Formula; Symmetry; Case; Theory; Remark; Volume [Å³/atom]; expt.
Nb3W2Mo; Amm2; -; PET-OMat-S (machine-learned potential); -; 17.0; -
pyrochlore ytterbium titanate; -; -; r2SCAN+rVV10; -; 11.3; volume = 11.48 Å³/atom (293 K, diffraction)
tetragonal Mn3Pd3Pt2Ni2; P4mm, No. 99; -; DFT (r2SCAN); -; 14.0; -
2H-gallium(II) sulfide; -; -; r2SCAN+D3(BJ); -; 21.5; volume = 21.57 Å³/atom (diffraction)
tetragonal KNaMg2H2F4; P4/mmm, No. 123; -; r2SCAN+rVV10; -; 11.9; -
tetragonal MgCdHg2Se4; I-42m, No. 121; [100] axis strained uniaxially by +0.8%; DFT (r2SCAN); -; 28.5; -
hexagonal Be (beryllium); P63/mmc, No. 194; -; vdW-DF-cx; -; 8.0; volume = 8.11 Å³/atom (diffraction)
hexagonal Ti2NbRuN4; P-6m2, No. 187; -; MS-PBEl; -; 10.2; -
tetragonal TaCuGe; P4/nmm, No. 129; -; SevenNet-l3i5 (machine-learned potential); -; 14.9; -
PtCu2P2; P-3m1; -; r2SCAN+rVV10; -; 14.2; -
monoclinic Sc2Fe2Si2C; C2/m, No. 12; -; DFT (r2SCAN); -; 13.6; -
monoclinic Sr2Y2O5; C2/m, No. 12; -; DFT (r2SCAN); -; 16.0; -
ZrCo6Ge4Si2; P-6m2; -; DFT (PBEsol); -; 12.4; -
monoclinic ordered In0.6Al0.4P; C2/m, No. 12; -; DFT (r2SCAN); -; 18.9; -
orthorhombic Na2MgPo2; Ibam, No. 72; -; r2SCAN+rVV10; -; 32.6; -
orthorhombic La3LuPt4Sn2; Amm2, No. 38; -; PET-OMat-S (machine-learned potential); -; 24.0; -
tetragonal Ti2Ir2NiCuAl2; P-4m2, No. 115; -; DFT (r2SCAN); -; 13.7; -
C16 RhZr2; -; -; hybrid DFT (HSE06); -; 19.9; -
AlI4; P-1; -; r2SCAN+rVV10; -; 43.0; -
orthorhombic NbCuP2; Pnma, No. 62; -; DFT (r2SCAN); -; 14.5; -
tetragonal Ta4CoP; P4/mcc, No. 124; -; optB88-vdW; -; 15.7; -
HfZrNb4; F-43m; -; DFT (r2SCAN); -; 20.0; -
triclinic CuU3O10; P-1, No. 2; -; r2SCAN+U; -; 14.7; -
CaYRh2Ga; Imm2; -; DFT (r2SCAN); -; 20.1; -
orthorhombic AuIn; Pnma, No. 62; [100] axis strained uniaxially by +2.4%; MACE-MPA-0 (machine-learned potential); -; 22.2; -
orthorhombic Li2MgI4; Cmmm, No. 65; -; PET-MAD-S 1.6 (machine-learned potential); -; 30.6; -
anti-Ruddlesden-Popper Na4OI2; -; -; r2SCAN+rVV10; -; 23.9; volume = 25.03 Å³/atom (diffraction)
tetragonal Ti4GaP; P4/mcc, No. 124; -; DFT (r2SCAN); -; 15.4; -
tetragonal Mn2CoNi; I-4m2, No. 119; -; DFT (r2SCAN); doubtful: it relaxed to a cell whose proportions differ from the given one's by over 8%; 12.4; -
tetragonal LaPtGaN; P4/nmm, No. 129; -; DFT (PBEsol); -; 17.2; -
rhombohedral SrI2 (strontium iodide); R-3m, No. 166; -; rev-vdW-DF2; -; 45.1; SrI2 (Pbca): volume = 41.45 Å³/atom (diffraction)
MnPt3Ni4; P4/mmm; -1% biaxial strain in the (001) plane; DFT (r2SCAN); not the ground state; 12.9; -